Simulation summary

Calculations on the ZrUC2(10-14) surface [R-3m] with r2SCAN (remark: on (10−14), N next to U, H to C) yield a r2SCAN energy of NH3 fragments coadsorbed on neighboring sites of -1.26 eV.
With HSE06, we obtain for SnAs2O7 [P21/c] a calculated smallest direct band-gap energy Eg,dir of 4.79 eV, a calculated energy gap including spin-orbit interaction of 4.79 eV and a calculated minimum direct band gap with spin-orbit coupling of 4.79 eV.
When Li2O (cubic, Fm-3m) is measured, the formation enthalpy is -597.9 kJ/mol (298.15 K). With r2SCAN, we obtain for Li2O [P42/mnm] a formation energy from the elements of -1.91 eV per atom.
With r2SCAN, we obtain for ZnSrP2 [Pnma] a shear elastic modulus of 39.3 GPa, a Young's modulus E of 96.7 GPa, a Poisson coefficient of 0.23, a volumetric mass density of 4.24 g/cm3, a B of 59.3 GPa and an elastic anisotropy index Aᵁ of 0.20.
With r2SCAN, we obtain for GaNi3Y2 [P63/mmc] an ε2^inter(3 eV) of 13 and an ε2^inter(5 eV) of 6.9.
With r2SCAN+SOC, we obtain for holes in MgY2Te4 [C2/m] (remark: The undoped crystal's own electrons and holes change the coefficient by 10 μV/K or more up to 10¹⁸ per cm³ at 900 K, and the second set's often at heavier doping and lower temperature too. Those values hang on the gap, and on giving electrons and holes the same relaxation time. r2SCAN usually makes a gap too narrow. HSE06 gives these bands a gap of 1.25 eV) a thermopower at 300 K for a doping level of 1e+18 cm⁻³ of 418 uV/K, a thermopower at 300 K for a doping level of 1e+19 cm⁻³ of 236 uV/K, a thermopower at 300 K for a doping level of 1e+20 cm⁻³ of 112 uV/K and a thermopower at 300 K for a doping level of 1e+21 cm⁻³ of 32 uV/K.
Calculations on Zn4CdO5 [R3m] with PBEsol yield a shear modulus (VRH average) of 32.05 GPa, a Hill Young's modulus EH of 88.98 GPa, a second-order elastic constant C11 of 176.7 GPa, a second-order elastic constant C12 of 111.1 GPa, a second-order elastic constant C13 of 99.98 GPa and a second-order elastic constant C33 of 223.9 GPa.
Calculations on Ba2PtO4 [I4/mmm] with r2SCAN yield a perceptual lightness L* of 59, an a* of -11, a b* of 35 and a chroma in the CIE L*a*b* colour space of 37.
With optB88-vdW, we obtain for rhombohedral perovskite NiLaO3 a DOS near EF (about ±0.4 eV) of 0.352 states/eV per atom.
With r2SCAN, we obtain for the LaBa3B24(100) surface [P4/mmm] (Ba3La-terminated, with 4 B beneath and, on the other side, terminated by 4 B, with 16 B beneath) a γ_avg of 2.31 J/m² and a tensile surface stress averaged over both faces and all in-plane directions of -0.9 N/m.
In experiments on Li3N (P6/mmm), the volume is 11.36 Å³/atom (diffraction). Calculations on β-Li3N [P63/mmc] with r2SCAN yield an average volume per atom of 8.4 Å^3/atom.
Calculations on Zn2Ir2CoFeNb2 [P-4m2] with r2SCAN yield a density of states at the Fermi energy of 0.51 per eV per atom.
Calculations on the point defect Bi_Ru in Ru2ScKO6 [Imm2] (sublattice concentration 1/6) with MACE-MPA-0 (machine-learned potential) yield an energy of substitution of -0.20 eV.
Calculations on C7H7NO6Sr [P-1] with HSE06 yield a calculated bandgap in the monolayer limit of 4.71 eV.
With r2SCAN, we obtain for Pd8TeSe2 [C2/m] an average volume per atom of 16.5 Å^3/atom.
Calculations on Ga3Al2BAs6 [P3m1] with GW (G₀W₀@r2SCAN) yield a calculated bandgap energy of 0.73 eV.
With r2SCAN, we obtain for Sr3Ca2Mg4 [P-3m1] a K0 of 20 GPa.
Calculations on AlB3NP3 [Pm] with BEEF-vdW yield an average volume per atom of 12.1 Å^3/atom.
Calculations on NiVB2O6 [P-1] (evaluated at temperature T = 300 K) with r2SCAN+U yield an a-axis κph within one 100 nm crystallite of 11 W/(m K), an intragranular κ_lat along the b axis (grain size 100 nm) of 11 W/(m K) and a κL ∥ c (within one 100 nm grain) of 8.4 W/(m K).
With r2SCAN, we obtain for Ru3Ta5 [Cmmm] a mean interband ε″ (800–2500 nm) of 42.
With r2SCAN shifted to the HSE06 gap, we obtain for PbGaF5 [I4/m] an ordinary refractive index at 589 nm of 1.66 and a refractive index along the c axis at 589 nm of 1.67.
With r2SCAN, we obtain for the (001) surface of Fe5C2 [C2/c] (ending in FeC over Fe) an E_vac − EF of 4.25 eV.
With TASK, we obtain for CdMn3Se2Te2 [R3m] (on the lattice of CdZn3Se2Te2) a calculated bandgap energy of 1.21 eV.
Calculations on amorphous Hf67La23Ba10 oxide with r2SCAN with HSE06's shift (remark: a learned potential made the glass) yield a calculated band gap energy by the Tauc method of 5.574 eV and a n(633 nm) of 2.015.
In the lab, BaMgF4 (Cmc21) shows a bulk modulus of 60.65 GPa (orthorhombic, 293 K, adiabatic, Hill average of measured single-crystal constants, ultrasonic pulse). Calculations on BaMgF4 [Cmc21] with PBEsol yield a K0 of 61 GPa.
Calculations on MgPa4O10 [I4/m] with r2SCAN yield a net magnetization of 0.13 Bohr magnetons per atom.
With HSE06, we obtain for S substituting for Si at the Al(001)/Si(001) interface (1.69·10¹⁴ at./cm²) (remark: the contact is strongly strained; the reference site may not be converged; a lone dopant may differ; an idealized interface; the same calculation in r2SCAN failed its lab check) a segregation energy from bulk Si of -2.75 eV.
With r2SCAN with HSE06 band edges, we obtain for the point defect Sc_Mg in parascandolaite (MgKF3) an E_ZPL (hole capture, initial charge 0) of 8.03 eV, a Franck-Condon shift dFC for capture of a hole by a center of charge 0 of 1.69 eV, an average phonon energy ⟨ħω⟩ for hole trapping at a defect of charge 0 of 58 meV, a lower bound on the Huang–Rhys factor S for hole capture in charge state 0 of 29.0, a classical activation energy for non-radiative capture of a hole by the defect with charge 0 of 5.93 eV and a photoluminescence peak energy for radiative recombination of a valence-band hole with the defect in charge state 0 of 6.34 eV.
Calculations on VTl2Te3O12 [R-3m] with r2SCAN yield an energy above hull (E_hull) of 2 meV/atom, a cohesive energy of the solid of 4.08 eV per atom, a volumetric mass density of 6.73 g/cm3 and a heat of formation with spin-orbit effects included of -1.286 eV per atom.
With r2SCAN, we obtain for Pb2P2O7 [P-1] an electron density-of-states effective mass of 1.0 m_e, an effective density of states at the conduction band edge at 300 K of 2.7e+19 cm⁻³, an energy separation to the next conduction band of 0.11 eV, an effective hole mass of 10 m_e, a hole density-of-states effective mass of 10 m_e and an effective valence band density of states (300 K) of 8.3e+20 cm⁻³.
With LDA, we obtain for LuC3O6H3 [R3m] an average volume per atom of 8.7 Å^3/atom.
With r2SCAN, we obtain for In3Cs [I-4m2] (remark: signs depend on the cell's orientation) a piezoelectric strain constant d15 of 11.2 pC/N and a piezoelectric strain constant d31 of -2.1 pC/N.